Calculated properties

According to HSE, Ag2F5 [P-1] has a net magnetic moment of 0.00 μB per atom.
According to r2SCAN+rVV10, SnHPO3 [Cc] has an elastic constant (C11) of 81.1 GPa, an elastic constant (C12) of 13.5 GPa, an elastic constant (C13) of 14.7 GPa, an elastic constant (C22) of 38.7 GPa, an elastic constant (C23) of 8.8 GPa and an elastic constant (C33) of 43.0 GPa.
According to HSEsol, MgTa2O6 (magnesium tantalum oxide) [Pnma] has a calculated band gap of 5.22 eV. Measurements on MgTa2O6 (P42/mnm) find an optical gap of 4.28 eV (at an unstated temperature, from the absorption edge in transmission, on a single crystal).
At the HSE level, RbPaBr5 (rubidium protactinium bromide) [C2/c] shows a calculated band gap of 3.22 eV.
At the r²SCAN level, a (001) surface slab of NbV6Mo2 intermetallic (about 9 Å thick (on the ordered crystal's own axes), with Ti for the outermost V) shows a work function of 3.31 eV.
According to r²SCAN, ordered YAs0.5P0.5 [R-3m] has a bulk modulus of 86 GPa.
At the r²SCAN level, Sr2MgPbTe4 [P2/m] shows a density of 5.553 g/cm³, a mean distance to the nearest neighbour of 3.178 Å, a lattice constant a of 7.947 Å, a lattice constant b of 4.587 Å, a lattice constant c of 7.975 Å and a β of the conventional cell of 109.4 °.
At the r2SCAN+SOC level, Ag6SbAsS6 [R3] shows a undoped Seebeck coefficient (a, 600 K) of 53 μV/K, a undoped Seebeck coefficient (a, 900 K) of 112 μV/K, a undoped Seebeck coefficient (c, 600 K) of -525 μV/K and a undoped Seebeck coefficient (c, 900 K) of -396 μV/K.
At the r2SCAN+rVV10 level, Sr3AsN [C2/m] shows a mean electron effective mass of 0.19 electron masses.
According to HSE06+D3, chalcopyrite BeGeP2 has a formation energy of -0.34 eV per atom.
At the r²SCAN level, the chalcopyrite AgGaSe2(101) surface (Se termination above Ga, from the bulk band edges) shows a surface ionization energy of 5.71 eV.
According to r²SCAN, ThFe2Ge2 (thorium iron germanide) [I4/mmm] has a density of 9.21 g/cm³, an energy above competing phases of -7 meV/atom, a cohesive energy of 5.03 eV/atom and a states at Fermi level of 0.35 per eV per atom.
According to rVV10, 2Ha-TaSe2 (-1% uniaxial strain along [11-20]) has a volume of 22.9 Å³ per atom. Experimentally, unstrained TaSe2 (P63/mmc) has a volume of 21.58 Å³/atom (diffraction).
At the r2SCAN+rVV10 level, In2Ge2O7(010) on a RbLaSe2(0001) substrate shows a work of separation of 0.739 J/m², a shortest distance across of 2.68 Å and an interface dipole of 3.94 eV.
At the GGA-PBEsol level, HfZr3Ta2W2Si4 [Pm] shows a volume of 16.9 Å³ per atom.
At the r2SCAN+U level, MgV2O4 (magnesium vanadium oxide) [C2/c] shows an electrons per atom (filled shells, V 3d) of 3.1, a band centre from the valence band top (filled shells, V 3d) of -2.60 eV, an electrons per atom (filled shells, O 2p) of 5.2 and a band centre from the valence band top (filled shells, O 2p) of -4.58 eV.